1. As2Be (I41/amd): DFT-r2SCAN ΔEf -0.22 eV/atom
2. MoAg2 (Immm): DFT-r2SCAN ΔEf 0.66 eV/atom
3. C4Mo3Re2 (R3m): DFT-r2SCAN ΔEf -0.08 eV/atom
4. HfPd2Si2 (I4/mmm): DFT (LDA) ΔEf -0.77 eV/atom
5. CdS (P63/mmc): DFT-PBEsol ΔEf -0.49 eV/atom [expt.: CdS (P63mc): formation enthalpy -161.9 kJ/mol, or -0.839 eV/atom (single crystal, 298 K)]
6. BAlPSb (P3m1): DFT-PBEsol ΔEf -0.05 eV/atom
7. TiCH (F-43m): DFT-r2SCAN ΔEf 0.01 eV/atom
8. RhTeY (P63mc): optB86b-vdW ΔEf -1.01 eV/atom
9. Al2PdPt (Fm-3m): DFT-r2SCAN ΔEf -0.97 eV/atom
10. NSnTi3 (Pm-3m): DFT-PBE ΔEf -0.87 eV/atom
11. B6ScTi2 (R-3m): DFT-PBE ΔEf -0.98 eV/atom
12. K2BaHfO4 (P2/c): DFT-r2SCAN ΔEf -2.73 eV/atom
13. AlH6NaSr (P3m1): DFT-r2SCAN ΔEf -0.39 eV/atom
14. CaIrO3-type F3MgNa: DFT-r2SCAN ΔEf -3.48 eV/atom [expt.: F3MgNa (Pnma): formation enthalpy -1702 kJ/mol (powder, 298 K, precipitation calorimetry)]
15. VFe2Cd (Fm-3m): DFT (LDA) ΔEf 0.23 eV/atom
16. SeSi53 (F-43m): DFT-r2SCAN ΔEf 0.03 eV/atom